At the r2SCAN level, Zr2CuP (space group P21/m, No. 11) shows a mass density of 6.73 g/cm^3, an energy relative to competing phases of -13 meV/atom, a cohesive energy per atom of 5.60 eV per atom and a DOS(E_F) of 0.64 per eV per atom. At the PBE level, CsMn2AsS (space group I4mm, No. 107) shows a mass density of 4.74 g/cm^3, an energy relative to competing phases of -9 meV/atom and a cohesive energy per atom of 3.53 eV per atom. At the PBE level, SrIn2S4 (space group Cccm, No. 66) shows a mass density of 3.93 g/cm^3, an energy relative to competing phases of 15 meV/atom and a cohesive energy per atom of 3.69 eV per atom. At the r2SCAN level, CdGaAlTe4 (space group I-4) shows a mass density of 5.19 g/cm^3, an energy relative to competing phases of 0 meV/atom and a cohesive energy per atom of 2.90 eV per atom. According to r2SCAN, Rb4CaF6 (space group R-3c) has a mass density of 3.69 g/cm^3 and a cohesive energy per atom of 4.18 eV per atom. According to PBEsol, body-centered cubic Rb has a mass density of 1.640 g/cm^3, an average distance from each atom to its closest neighbor of 4.827 Å, a unit-cell parameter a of 5.573 Å and a ⟨d⟩ from the Rb site to its 8 NNs of 4.827 Å. In the lab, it shows a density of 1.532 g/cm³ (at STP) and a = 5.59 Å (12 K). According to r2SCAN+D3, Hg2Cl (space group R-3m, No. 166) has a mass density of 9.24 g/cm^3. According to r2SCAN, MnAgAs (space group P63mc) has a mass density of 7.08 g/cm^3, an energy relative to competing phases of 181 meV/atom and a cohesive energy per atom of 3.11 eV per atom. According to r2SCAN, BeNb2N4 (space group I-4, No. 82) has a mass density of 4.59 g/cm^3, an energy relative to competing phases of 295 meV/atom and a cohesive energy per atom of 5.93 eV per atom. At the r2SCAN level, V2O3(SO4)2 (space group P21/c, No. 14) shows a mass density of 2.77 g/cm^3, an energy relative to competing phases of -58 meV/atom and a cohesive energy per atom of 4.96 eV per atom. At the r2SCAN+rVV10 level, InTiS2 (space group R-3m, No. 166) shows a mass density of 4.50 g/cm^3, an energy relative to competing phases of 20 meV/atom, a cohesive energy per atom of 4.63 eV per atom and a DOS(E_F) of 0.52 per eV per atom. At the r2SCAN+rVV10 level, CsClO4·H2O (space group C2, No. 5) shows a mass density of 3.24 g/cm^3, an energy relative to competing phases of 43 meV/atom and a cohesive energy per atom of 3.20 eV per atom.